{"formula": "defect chalcopyrite cadmium gallium telluride", "xc": "HSE06", "volume [Å^3/atom]": 32.9, "experimental value": "volume = 31.32 Å³/atom (diffraction)"}
{"formula": "CeFe₂Si₂", "sg": "I4/mmm, No. 139", "xc": "r2SCAN", "frequency of the lowest Γ-point optical mode (negative values denote imaginary frequencies) [cm^-1]": 126.4}
{"formula": "Rh2IrAl", "sg": "I4/mmm", "xc": "r2SCAN", "ρλ figure of merit along the worst transport axis [×10⁻¹⁶ Ω m²]": 19.1}
{"formula": "AcInTe₂", "sg": "R3̄m, No. 166", "xc": "r2SCAN+rVV10", "minimum Ac–Te interatomic distance [Å]": 3.33, "minimum In–Te interatomic distance [Å]": 3.46}
{"formula": "Zr₃Ni₂Pd₂Sb₄", "sg": "Pm, No. 6", "case": "free carriers (electrons)", "xc": "r2SCAN with spin–orbit coupling", "remark": "The undoped crystal's own electrons and holes change the coefficient by 10 μV/K or more up to 10²¹ per cm³ at 300 K, up to 10²¹ at 600 K and up to 10²¹ at 900 K, and the second set's often at heavier doping and lower temperature too. Those values hang on the overlap, and on giving electrons and holes the same relaxation time. HSE06 gives these bands no gap", "Seebeck coefficient α for a doping density of 1e+18/cm³ at 600 K [μV/K]": -30, "Seebeck coefficient α for a doping density of 1e+19/cm³ at 600 K [μV/K]": -30, "Seebeck coefficient α for a doping density of 1e+20/cm³ at 600 K [μV/K]": -32, "Seebeck coefficient α for a doping density of 1e+21/cm³ at 600 K [μV/K]": -37}
{"formula": "corundum (alumina)", "case": "vacancy on the oxygen sublattice complexed with a lanthanum dopant on an aluminum site", "xc": "HSE06", "remark": "a lower state of La_Al–v_O(+3) may be missing; shallow levels aren't counted", "highest stable charge state [e]": 3}
{"formula": "Ta₃WTe₂S₆", "sg": "Imm2, No. 44", "xc": "r2SCAN+rVV10", "DOS at E_F with SOC [per eV per atom]": 0.47}
{"formula": "scheelite-type strontium molybdate", "sg": "I4₁/a, No. 88", "xc": "HSE06", "calculated band gap [eV]": 5.16}
{"formula": "MgZnTe₂", "sg": "Pmc2₁, No. 26", "xc": "r2SCAN+rVV10", "shear modulus of elasticity [GPa]": 16.9, "Young's modulus [GPa]": 45.0, "Poisson ratio": 0.33, "calculated density [g/cm^3]": 4.66, "bulk modulus −V(∂P/∂V) [GPa]": 44.4, "elastic anisotropy (universal index)": 0.24}
{"formula": "Ho₂Ru₃Ge₅", "sg": "Ibam, No. 72", "xc": "r2SCAN", "reflectance (λ = 450 nm) [%]": 44, "reflectance (λ = 550 nm) [%]": 45, "reflectance (λ = 633 nm) [%]": 43, "reflectance (λ = 650 nm) [%]": 44}
{"formula": "NaLiY₂S₄", "sg": "Imma, No. 74", "xc": "r2SCAN", "volume [Å^3/atom]": 21.6}
{"formula": "ScHf₃N₄", "sg": "Pm3̄m, No. 221", "xc": "r2SCAN", "charge-current spin polarization P_j (majority spin positive) [%]": 0.00, "min. plasma freq. over all directions [eV]": 8.03, "maximum directional plasma frequency ω_p,max [eV]": 8.03, "ρλ product [10⁻¹⁶ Ω m²]": 8.3, "resistivity–mean free path product along the most favorable axis [10⁻¹⁶ Ω m²]": 8.3, "resistivity scaling figure of merit ρ_0 × λ (worst axis) [10⁻¹⁶ Ω m²]": 8.3}